Calculated properties

[r²SCAN] AgMn2S4 in P2/m: incompressibility = 50 GPa
[HSE06+D3] fcc Pb: Debye temperature θ_D = 114 K; vs experiment: Debye temperature = 105 K (compiled low-temperature limit)
[r²SCAN] nitratine (NaNO3) in R-3c: shear modulus of elasticity = 15.7 GPa, elastic modulus = 40.6 GPa, Poisson's ratio = 0.29, mass density = 2.32 g/cm3, bulk modulus (K) = 30.7 GPa, A_U = 2.4; vs experiment: shear modulus = 12 GPa (nitratine, single crystal, 298 K, isotropic average), density = 2.261 g/cm³ (soda-niter), bulk modulus = 25.8 GPa (static compression)
[HSE] GaZrSe in I4/mmm: calculated band-gap energy = 0.00 eV
[revTPSS] Bi2OS2 in Cmc21 (remark: doubtful: it includes the strain energy of another functional's geometry): E_form = -0.71 eV atom⁻¹
[r²SCAN] BeAlB3O7 in P-43m: α_V/3 at 300 K (r2SCAN, full QHA) = 3.6 10⁻⁶/K, percentage of the positive CTE contribution offset by negative-Grüneisen modes at 300 K (r2SCAN) = 0.00 %, r2SCAN lattice thermal conductivity to linear CTE ratio κ_L/α at 300 K = 16.07 MW/m
[r²SCAN] ThFe2Si2 in I4/mmm: largest local spin moment inside an integration sphere = 2.31 Bohr magnetons
[r2SCAN + spin-orbit coupling] FrRbSO4 in P3m1: r2SCAN+SOC band gap = 5.36 eV